Computed values

According to DFT-r2SCAN, Ni3Pt3Al2 (space group Pmmm) has a density of states at the Fermi level with spin-orbit coupling of 0.46 per eV per atom and a cohesive energy with SOC of 5.16 eV atom⁻¹. At the r²SCAN+rVV10 level, ThIr5 (0001) (P6/mmm)/GaS (0001) (P63/mmc) (remark: this method failed a lab check: work of separation) shows a separation work of 1.35 J/m^2. At the r²SCAN+rVV10 with HSE06 band edges level, a substitutional iodine impurity at the tellurium site (I(Te)) in Au3NbTe4 (space group P-43m) shows a trap level Et − Ev (+/0) of 0.89 eV, a trap depth Ec − Et (+/0) of 0.68 eV, a trap level Et − Ev (0/-) of 1.13 eV and a trap depth Ec − Et (0/-) of 0.44 eV. According to r²SCAN shifted to the HSE06 gap, Na3RbSn2Zn2 (space group Pm) has a calculated energy difference ΔE (absorption onset minus band gap) of 0.33 eV, a photon energy hν at the 10 per micron onset of direct absorption of 1.43 eV, a direct contribution to the absorption coefficient at 589 nm of 63 per μm and an ideal solar conversion efficiency of a 0.5 micron thick PV cell without phonon-assisted absorption of 1.4 %. According to DFT-r2SCAN, CaS6Sc4 (space group Cmcm) has a 3d orbital population per Sc atom (occupied states) of 1.8, a 3p orbital population per S atom (occupied states) of 4.9 and a centroid of the occupied S 3p PDOS (EF = 0) of -4.57 eV. According to r²SCAN with HSE06's shift, amorphous Si61Mg39 oxynitride with 26% N (remark: a learned potential made the glass) has a calculated Tauc bandgap Eg of 5.262 eV and a refractive index (633 nm) of 1.693. At the DFT (LDA) level, C4HfSi3 (space group P-4m2) (remark: doubtful: it includes the strain energy of another functional's geometry) shows an E_f of -0.09 eV atom⁻¹. According to DFT-r2SCAN, Sc4AuC2P (space group P-6m2) has a Sc 3d partial density of states at the Fermi level per eV per Sc atom of 0.20, an Au 5d partial density of states at the Fermi level per eV per Au atom of 0.025, a C 2p partial density of states at the Fermi level per eV per C atom of 0.055 and a P 3p partial density of states at the Fermi level per eV per P atom of 0.34. According to r²SCAN+U shifted to the HSE06 gap, ClCr3O12Sr5 (space group P63) has a n∞ of 1.90, a high-frequency dielectric constant ε∞ of 3.62, a refractive index at a wavelength of 589 nm of 1.98, a Δn (long-wavelength limit) of 0.008, a birefringence at 589 nm of 0.012 and a photon energy hν at the 1 per micron onset of direct absorption of 2.31 eV. According to DFT-r2SCAN, Ca2Ir2Sn (space group Immm) has an avg. Bader vol. (Ca) of 13.7 Å3, an avg. Bader vol. (Ir) of 29.2 Å3 and an avg. Bader vol. (Sn) of 24.9 Å3. According to r²SCAN+DMFT at 600 K with J = 0.4 eV and a fixed double counting, Co4Fe (space group I4/m) (j: 0.4, double counting: fixed, bands: r2scan, kelvin: 600) has a magnetic-ion contribution to the states at the poorer edge of the DMFT gap (0 if there is no gap or a wide band sets it) of 0.00 %. At the r²SCAN+rVV10 level, Ba2OSe (space group P4/nmm) shows an E_f of -2.58 eV atom⁻¹. According to r²SCAN+rVV10, Ba4ORbSb3 (space group I4/mcm) (at 300 K) has a κ_lat of 1.1 W/(m K), a kL (no isotope scattering) of 1.1 W/(m K), a lattice thermal conductivity at a grain size of 100 nm of 0.86 W/(m K), a thermal diffusivity α (lattice only) of 1.0 mm²/s, a CV of 1.10 MJ/(m³ K) and an anharmonic phonon linewidth as a percentage of phonon frequency (weighted by heat capacity) of 1.9. According to r²SCAN with HSE06 band edges, a vacancy on the zinc sublattice (V(Zn)) in O4Sb2Zn (space group P42/mbc) (in the growth that favours it most) has an energy of formation for net charge -1 with the electron chemical potential at the VBM of 4.96 eV and an energy of formation for net charge -2 with the electron chemical potential at the VBM of 6.13 eV. At the DFT-r2SCAN level, Ca4Pt2Zn3 (space group C2/m) shows a bulk modulus of 46 GPa. At the r²SCAN+rVV10 level, Nd(NO3)3·6H2O (space group P-1) shows a 2p orbital population per O atom (occupied states) of 4.7 and a centroid of the occupied O 2p PDOS (E_VBM = 0) of -3.20 eV. According to DFT-r2SCAN, InMoPd6 (space group P4/mmm) has a 4d orbital population per Mo atom (occupied states) of 5.0, a centroid of the occupied Mo 4d PDOS (EF = 0) of -3.01 eV, a 4d orbital population per Pd atom (occupied states) of 9.3, a centroid of the occupied Pd 4d PDOS (EF = 0) of -3.24 eV, a 5s orbital population per In atom (occupied states) of 1.2 and a centroid of the occupied In 5s PDOS (EF = 0) of -6.13 eV. According to r²SCAN+rVV10, AgHfInTe3 (space group Cmcm) has a 5s orbital population per Te atom (occupied states) of 1.8, a centroid of the occupied Te 5s PDOS (E_VBM = 0) of -11.66 eV, a 5p orbital population per Te atom (occupied states) of 4.5 and a centroid of the occupied Te 5p PDOS (E_VBM = 0) of -3.15 eV. According to DFT-r2SCAN, CaGe2N4Zn (space group I-4) has a mean vibrational wavenumber of the Ca sublattice of 239 cm^-1, a mean vibrational wavenumber of the Zn sublattice of 158 cm^-1, a mean vibrational wavenumber of the Ge sublattice of 274 cm^-1 and a mean vibrational wavenumber of the N sublattice of 551 cm^-1. According to DFT-r2SCAN, BaGa2Se5Sr (space group P-1) has a cell volume per atom of 30.1 Å^3/atom. According to optB86b-vdW, PbS2 (space group P2) has an E_f of -0.35 eV atom⁻¹. At the HSE06+SOC level, a Ga0.625Al0.375N/Al0.8125In0.1875N heterostructure, coherently strained to (0001)-oriented GaN shows a CBO (Al0.8125In0.1875N relative to Ga0.625Al0.375N) of -0.105 eV and a calculated Eg(Al0.375Ga0.625N) of 3.881 eV. According to DFT-r2SCAN, the (001) surface of PdSe2 (space group C2/c) (ending in Se over Pd) has an electron work function of 5.24 eV. When PdSe2 (puckered pentagonal layered, Pbca) is measured, the work function is 4.88 eV (film, 20 layers, Kelvin probe force microscopy). At the DFT-r2SCAN level, a dilute substitutional fluorine impurity at the selenium site (F(Se)) in SeZr3 (space group Pnma) (remark: with a chemical potential of -3.17 eV for the replaced atom) shows an E_sol relative to the pure solute element of -3.27 eV.